Calculated properties

Calculations on monoclinic NaAsS2 (Cc) with HSE06 yield a computed Eg of 2.36 eV. When NaAsS2 (P21/c) is measured, the band gap is 2.23 eV.

With PBEsol, we obtain for fluorite-type CoSi2 (Fm-3m) (-3% [001] uniaxial strain) an electronic density of states near the Fermi level (within about 0.2 eV) of 0.339 states/eV per atom, a mean Fermi speed of 7.442 10⁵ m/s, an orientationally averaged unscreened plasma frequency of 6.491 eV, an in-plane Drude plasma frequency of 6.594 eV, a ħω_p,c of 6.280 eV and an orientationally averaged ρλ figure of merit of 9.136 10⁻¹⁶ Ω m². Experimentally, unstrained CoSi2 (Fm-3m) has a plasma energy of 5.8 eV (optical).

With GW (G0W0@PBEsol), we obtain for half-Heusler NiScSb (ε_biax = -0.5% in the (111) plane) a computed Eg of 0.60 eV. When unstrained NiScSb (F-43m) is measured, the band gap is 0.38 eV (Arrhenius fit of resistivity).

With LDA, we obtain for cubic SrBa3O4 (Pm-3m) a V/N of 19.4 A^3/atom.

Calculations on Sb2O5 (Ima2) with r2SCAN yield an enthalpy of formation of -1.24 eV per atom. In experiments on Sb2O5 (C2/c), the formation enthalpy is -971.9 kJ/mol, or -1.439 eV/atom (298 K, Barin thermochemical tables).

Calculations on FeTaV2O8 (Imm2) with r2SCAN+U yield a V/N of 10.5 A^3/atom.

Calculations on hexagonal VU2 (P6/mmm) with PBE yield a density of 16.73 g/cc, a decomposition energy (negative if stable) of -57 meV per atom, an atomization energy per atom of 6.04 eV per atom and a N(EF) of 1.27 per eV per atom.

With r2SCAN, we obtain for trigonal Mg5BaSb4 (P-3m1) a V/N of 29.3 A^3/atom.

With LDA, we obtain for CaF2-type Al2Pt (pressure: 1.5 GPa) a lowest optical phonon frequency at Γ (imaginary shown as negative) of 247.4 cm⁻¹.

Calculations on rock-salt TiB (Fm-3m) with LDA yield a bulk modulus K of 196 GPa.

With HSE06@PBE, we obtain for K2Pt (Fm-3m) a computed Eg of 2.59 eV.

With r2SCANh, we obtain for tetragonal Ta2SrNa2O7 (I4/mmm) an enthalpy of formation of -2.96 eV per atom.